SnCu4P10 in No. 160; r²SCAN; average atomic volume at room temperature 18.31 A^3/atom; crystal density (300 K) 4.13 g/cc; static-lattice bulk modulus 66 GPa; bulk modulus of elasticity at 0 K 65 GPa; bulk modulus of elasticity at room temperature 64 GPa; Cp at room temperature 321 J/(mol K)
Co21W2B6 in No. 225; r²SCAN; average atomic volume at room temperature 9.81 A^3/atom; crystal density (300 K) 9.75 g/cc; static-lattice bulk modulus 262 GPa; bulk modulus of elasticity at 0 K 256 GPa; bulk modulus of elasticity at room temperature 252 GPa; Cp at room temperature 629 J/(mol K); vs experimental value: volume 9.97 Å³/atom (diffraction)
D019 Co3W in No. 194; r²SCAN; average atomic volume at room temperature 11.61 A^3/atom; crystal density (300 K) 12.90 g/cc; static-lattice bulk modulus 248 GPa; bulk modulus of elasticity at 0 K 243 GPa; bulk modulus of elasticity at room temperature 238 GPa; Cp at room temperature 94.4 J/(mol K); vs experimental value: volume 11.69 Å³/atom (diffraction)
ZnTi2N in No. 194; r²SCAN; average atomic volume at room temperature 13.14 A^3/atom; crystal density (300 K) 5.53 g/cc; static-lattice bulk modulus 152 GPa; bulk modulus of elasticity at 0 K 148 GPa; bulk modulus of elasticity at room temperature 146 GPa; Cp at room temperature 84.0 J/(mol K)
pyrochlore lutetium stannate (Lu2Sn2O7); r²SCAN; average atomic volume at room temperature 12.57 A^3/atom; crystal density (300 K) 8.40 g/cc; static-lattice bulk modulus 192 GPa; bulk modulus of elasticity at 0 K 188 GPa; bulk modulus of elasticity at room temperature 184 GPa; Cp at room temperature 218 J/(mol K); vs experimental value: heat capacity 212.4 J/(mol K) (powder, 298.15 K, adiabatic calorimetry)
tetradymite-type Bi2Te2Se in No. 166; r²SCAN+rVV10; average atomic volume at room temperature 33.47 A^3/atom; crystal density (300 K) 7.46 g/cc; static-lattice bulk modulus 28 GPa; bulk modulus of elasticity at 0 K 27 GPa; bulk modulus of elasticity at room temperature 25 GPa; Cp at room temperature 124.0 J/(mol K); vs experimental value: density 8.08 g/cm³ (kawazulite, calculated from X-ray cell); Bi2Te2Se (alloy, R-3m): bulk modulus 38.3 GPa (synchrotron powder diffraction)
TiRu3O8 in Immm; r²SCAN; average atomic volume at room temperature 10.66 A^3/atom; crystal density (300 K) 6.22 g/cc; static-lattice bulk modulus 253 GPa; bulk modulus of elasticity at 0 K 247 GPa; bulk modulus of elasticity at room temperature 245 GPa; Cp at room temperature 226 J/(mol K)
Ru2CaBa3O9 in No. 164; r²SCAN; average atomic volume at room temperature 14.16 A^3/atom; crystal density (300 K) 6.24 g/cc; static-lattice bulk modulus 132 GPa; bulk modulus of elasticity at 0 K 128 GPa; bulk modulus of elasticity at room temperature 124 GPa; Cp at room temperature 310 J/(mol K); vs experimental value: Ru2CaBa3O9 (P63/mmc): volume 14.60 Å³/atom (diffraction)
ordered Sc1.5In0.5N in No. 194; r²SCAN; average atomic volume at room temperature 15.30 A^3/atom; crystal density (300 K) 5.02 g/cc; static-lattice bulk modulus 129 GPa; bulk modulus of elasticity at 0 K 126 GPa; bulk modulus of elasticity at room temperature 124 GPa; Cp at room temperature 63.0 J/(mol K)
Y2MgCu2 in P4/mbm; r²SCAN; average atomic volume at room temperature 21.85 A^3/atom; crystal density (300 K) 5.00 g/cc; static-lattice bulk modulus 65 GPa; bulk modulus of elasticity at 0 K 64 GPa; bulk modulus of elasticity at room temperature 62 GPa; Cp at room temperature 125.5 J/(mol K); vs experimental value: volume 21.76 Å³/atom (diffraction)
3R-MoS2 in R3m; r²SCAN+rVV10; average atomic volume at room temperature 18.18 A^3/atom; crystal density (300 K) 4.87 g/cc; static-lattice bulk modulus 38 GPa; bulk modulus of elasticity at 0 K 37 GPa; bulk modulus of elasticity at room temperature 35 GPa; Cp at room temperature 62.7 J/(mol K); vs experimental value: volume 17.68 Å³/atom (diffraction), density 5.0098 g/cm³ (3R, single crystal), bulk modulus 49 GPa (3-layer polytype, powder, 300 K, synchrotron X-ray diffraction); MoS2 (P63/mmc): heat capacity 63.47 J/(mol K) (298.15 K)
MoLa2O6 in No. 142; r²SCAN; average atomic volume at room temperature 15.18 A^3/atom; crystal density (300 K) 5.71 g/cc; static-lattice bulk modulus 103 GPa; bulk modulus of elasticity at 0 K 101 GPa; bulk modulus of elasticity at room temperature 98 GPa; Cp at room temperature 180.0 J/(mol K); vs experimental value: MoLa2O6 (I-42m): volume 14.85 Å³/atom (diffraction)